First-principles data

Task: estimate the rVV10 result for selenium [C2/m] (under an applied pressure of 1 GPa).
Answer: lowest optical phonon frequency at Γ (imaginary shown as negative) 64.55 cm⁻¹

Q: What does r2SCAN give for the scandium vanadium nitride Sc5VN6 [C2/m]?
A: The Bader partial charge averaged over Sc sites is 1.86 e, the Bader partial charge averaged over V sites is 1.73 e and the Bader partial charge averaged over N sites is -1.84 e.

Task: estimate the HSE06 + spin-orbit coupling result for free carriers (electrons) in lanthanum indium oxide La3InO6 [Cmc21].
Answer: 900 K Seebeck coefficient when doped to 1e+18 carriers per cubic centimeter -559 uV/K, 900 K Seebeck coefficient when doped to 1e+19 carriers per cubic centimeter -362 uV/K and 900 K Seebeck coefficient when doped to 1e+20 carriers per cubic centimeter -177 uV/K

Task: estimate the r2SCAN result for ZrPdCuIn intermetallic [F-43m].
Answer: mean imaginary part of the interband dielectric function from 800 to 2500 nm 27

Q: What does r2SCAN + spin-orbit coupling give for the bismuth copper oxide BiCuO2 [C2/m] (remark: The undoped crystal's own electrons and holes change the coefficient by 10 μV/K or more up to 10¹⁹ per cm³ at 900 K, and the second set's often at heavier doping and lower temperature too. Those values, of which some even have their sign reversed, hang on the gap, and on giving electrons and holes the same relaxation time. r2SCAN usually makes a gap too narrow. HSE06 gives these bands a gap of 1.86 eV)?
A: The Seebeck coefficient S of the undoped material at 600 K is -651 uV/K and the Seebeck coefficient S of the undoped material at 900 K is -454 uV/K.

Task: estimate the PBEsol result for the hafnium titanium tin oxide HfTiSnO6 [P312] (under an applied pressure of 1.5 GPa).
Answer: lowest optical phonon frequency at Γ (imaginary shown as negative) 63.49 cm⁻¹, ε∞ (isotropic average) 5.612, long-wavelength refractive index n∞ averaged over polarisation directions 2.369 and double refraction (ne − no) -0.224

Q: What does r2SCAN + spin-orbit coupling give for C10H18I2O4Sn [C2/c]?
A: The VB spin splitting is 0.00 meV, the spin-splitting parameter α of the valence band is 0.00 eV Å, the energy separation of the spin-split conduction bands is 0.00 meV and the CB spin-splitting coefficient α is 0.00 eV Å.

Q: What does r2SCAN give for the calcium copper oxide CaCu2O4 [Pbcm]?
A: The compression modulus is 81 GPa.

Task: estimate the r2SCAN+rVV10 result for melt-quenched amorphous silicon aluminum oxynitride (Al/(Si+Al) = 0.25, N/(N+O) = 0.51) (remark: a learned potential made the glass).
Answer: harmonic lattice specific heat CV at 500 K 0.972 J/(g K) and harmonic lattice specific heat CV at 600 K 1.04 J/(g K)

Q: What does r2SCAN give for GdCoGa5 intermetallic [P4/mmm]?
A: The shear modulus is 62 GPa and the elastic modulus (E) is 153 GPa.

Q: What does r2SCAN give for Mg2Ag5In5 intermetallic [Pmmm]?
A: The Bader partial charge averaged over Mg sites is 1.38 e, the Bader partial charge averaged over Ag sites is -0.57 e and the Bader partial charge averaged over In sites is 0.02 e.

Q: What does r2SCAN+rVV10 give for Rb2PtI5 [Cmmm]?
A: The volume-normalised absorption cross-section of a small spherical particle in water over 400–700 nm is 10 μm²/μm³ and the volume-normalised absorption cross-section of a small spherical particle in water over 700–1350 nm is 17 μm²/μm³.

Task: estimate the r2SCAN result for MgAgSn intermetallic [I4/mmm].
Answer: density of states at the Fermi energy 0.32 per eV per atom

Q: What does r2SCAN+rVV10 give for Y4SnSe2S [Imma]?
A: The unscreened free-electron (Drude) plasma energy is 3.46 eV, the unscreened plasma energy (minimum over polarisation directions) is 3.24 eV, the lowest-energy plasmon is 16.08 eV, the solar absorptance αs (opaque) is 56 %, the visible light transmittance of a 10 nm film is 48 % and the hyperbolic window width is 0.00 eV.

Q: What does HSE06 give for langbeinite-type K2Ni2(SO4)3?
A: The maximum absolute local magnetic moment on Ni (atomic-sphere integration) is 1.76 Bohr magnetons.
When it is measured, the ordered moment is 2.44 μB (cubic langbeinite, single crystal, for Ni, 0.7 K, pulsed-field magnetization up to 60 T).

Q: What does r2SCAN give for the lanthanum nickel palladium germanide La3Ni2Pd2Ge4 [Immm]?
A: The CIELAB lightness is 68, the CIELAB a* (+ red, − green) is 1, the CIELAB b* is -4 and the chroma C* is 4.